CsAuSb (#64) by HSE06 → calculated Eg (direct) 1.43 eV
LaThTe2Cl3 (#63) by r²SCAN+rVV10 → formation enthalpy -2.05 eV per atom
Al2HfO4Cl2 (#139) by r2SCAN → calculated density 4.36 g/cm3, formation energy with respect to competing phases 158 meV/atom, cohesive energy 5.96 eV per atom
beryllium dihydride (#136) by PBE → calculated band gap 3.49 eV
zinc blende aluminium arsenide (#216), neutral Al_As defect, supercell size: 54 atoms by r²SCAN0 → calculated gap between the highest occupied and lowest unoccupied levels 1.057 eV, largest atomic spin magnetic moment 0.187 μ_B
(11-20)-oriented ZnSiSb2 surface (#160), 8.6 Å slab by PBE → surface energy γ 0.39 J m⁻²
NaPdF3 (#63) by PBE → calculated Eg (direct) 1.06 eV
InAl2As2Sb (#119) by PET-OMAD-S+D3(BJ) (machine-learned potential) (remark: doubtful) → lattice thermal conductivity (κxx + κyy + κzz)/3 at 300 K 16.50 W/m-K, 300 K lattice thermal conductivity (LTC) transverse to the c axis 18.26 W/m-K, lattice thermal conductivity parallel to c (300 K) 12.96 W/m-K, directionally averaged lattice thermal conductivity at 300 K without isotope scattering 16.58 W/m-K
hcp lutecium, (0001) biaxial strain, ε∥ = +3%, ε⊥ = 0 by r2SCAN (remark: without LO-TO splitting) → maximum zone-center phonon frequency (no LO-TO splitting) 125 cm^-1
lithium nitrate (#167), ε_[11-20] = +2.25%, uniaxial by PBEsol → static k value 7.4
Cu2Zn2S3 (#156) by r2SCAN → calculated density 4.69 g/cm3, cohesive energy 3.40 eV per atom
ThCo2Be2 (#139) by PBEsol → calculated density 9.25 g/cm3, DOS(EF) 0.46 per eV per atom
1T-titanium(IV) selenide, 2D slab, number of layers: 2 by LDA → cleavage energy 0.31 J m⁻²
Pb5SnS4Se2 (#2), neutral Sn_Se defect, 24-site supercell, all Δμ = 0 relative to the elemental phases by PBE → energy of formation 2.55 eV
rutile-type osmium(IV) oxide by PET-OMAD-S (machine-learned potential) (remark: without LO-TO splitting) → maximum zone-center phonon frequency (no LO-TO splitting) 730 cm^-1 [lab value: highest zone-centre phonon = 725 cm⁻¹ (single crystal, 295 K, Raman)]
lithium iodide (#63) by PBEsol → min. optical phonon freq. at Γ (imag. as negative) 43.43 cm^-1
SrCa2Rh (#63) by r2SCAN → solar absorptivity of a planar surface 43 %, LSPR quality factor −ε′/ε″ (λ = 633 nm) 0.36, reflectivity R(λ = 633 nm) 56 %, visible light transmittance of a film 10 nm thick 38 %, 633 nm reflectivity contrast between light polarizations 6 points, average interband ε2 from 800 to 2500 nm 26.2
YP3 (#166) by HSE06 → calculated band gap 0.27 eV
CuAl2SiP3Se (Pmn21) by r2SCAN → magnetization M 0.00 μB/atom
ZrCoBi (#216) by r2SCAN → calculated density 10.09 g/cm3, formation energy with respect to competing phases -94 meV/atom, cohesive energy 4.65 eV per atom
La2DyAl (P4/mmm) by r2SCAN → calculated density 6.58 g/cm3, formation energy with respect to competing phases 59 meV/atom, DOS(EF) 0.99 per eV per atom
NiFe5O8 (#166) by r2SCAN → calculated density 5.35 g/cm3, formation energy with respect to competing phases -6 meV/atom, cohesive energy 5.24 eV per atom, DOS(EF) 0.35 per eV per atom
rock salt strontium monoxide, (111) biaxial strain, ε = +1% by PBEsol+D3(BJ) → hole eff. mass (directional harmonic avg.) 0.813 mₑ, strain energy Es 1.847 meV/atom, average of the two in-plane principal stresses (tension taken as positive) 1.867 GPa
SnO (P63cm) by optB86b-vdW → magnetization M 0.00 μB/atom